Within r²SCAN with HSE06 band edges, an aluminum antisite on the tin site (AlSn) in SnAl<sub>4</sub>O<sub>7</sub> [Pmn2<sub>1</sub>] (under the most favorable growth conditions for the defect) is found to have a formation energy with Fermi level in mid gap of 2.64 eV. Ru<sub>2</sub>CoSr<sub>3</sub>O<sub>9</sub> [P-3m1] was studied in r²SCAN+U, where its bulk over shear modulus equals 2.01, its longitudinal sound speed equals 6.63 km/s, its transverse sound speed equals 3.63 km/s, its mean sound speed equals 4.04 km/s, its Debye temperature equals 523 K and its minimum lattice thermal conductivity equals 1.5 W/(m K). Within HSE06, the (061) surface of Cs3AlGe2O7 [C2/c] (ending in half a plane of O over AlO (out of CsAlGe2O2), Cs, CsGe2O (out of CsAlGe2O2), half a plane of O and CsO, from the bulk band edges) is found to have a surface ionization energy of 6.38 eV. ScCa<sub>2</sub>SbO<sub>6</sub> [C2/m] was studied in r2SCAN, where its elastic constant (C46) equals -4.7 GPa. Within r2SCAN, Au<sub>5</sub>Fe [C2/m] is found to have a largest spin moment within a sphere of 3.34 μB. Within r²SCAN+U, UPb<sub>2</sub>KCl<sub>8</sub> [P2/m] is found to have an energy of formation of -1.79 eV per atom. Within r²SCAN shifted to the HSE06 gap, TaSr<sub>3</sub>N<sub>3</sub> [P6<sub>3</sub>/m] is found to have a refractive index at long wavelengths of 2.68, an electronic permittivity of 7.19, a birefringence at long wavelengths of 0.879, a birefringence at 589 nm of 1.188 and an onset of direct absorption at 1 per μm of 1.52 eV. Within r2SCAN, In<sub>2</sub>NiY [Cmcm] is found to have a unscreened plasma energy of free electrons of 3.75 eV, a least unscreened plasma energy over polarisations of 3.20 eV, a lowest plasmon of 12.68 eV, a plasmonic quality −ε1/ε2 at 633 nm of 0.02, a sunlight absorbed by an opaque piece of 45 % and a daylight through a 10 nm film of 27 %. Within r²SCAN+U, CrLaF<sub>6</sub> [Fm-3m] is found to have a mean electron mass of 30.00 electron masses. Within r²SCAN+rVV10, the (100) surface of SbAsTe3 [C2/m] (ending in Te over AsTe) is found to have a surface energy of 0.21 J/m². MoZnN<sub>2</sub> [P6<sub>3</sub>mc] (under biaxial strain of +1% in the (10-10) plane) was studied in r2SCAN, where its density of states within about 0.2 eV of the Fermi level equals 0.021 states/eV per atom, its energy relative to the unstrained cell equals 3.836 meV/atom and its mean in-plane stress, positive in tension equals 5.738 GPa. eta-Sn<sub>4</sub>Au [Ccce] (initial space group Aea2) was studied in r2SCAN, where its density equals 8.737 g/cm³, its mean distance to the nearest neighbour equals 2.892 Å, its lattice constant a equals 6.493 Å, its lattice constant b equals 12.04 Å, its lattice constant c equals 6.535 Å and its shortest distance from Au to another atom equals 2.892 Å. In experiments on Sn4Au (Ccce), a = 6.547, b = 11.757, c = 6.496 Å (X-ray diffraction, on the paper's own axes). In experiments on Sn4Au (η, PtSn4 type, Aea2), the density is 9.2 g/cm³.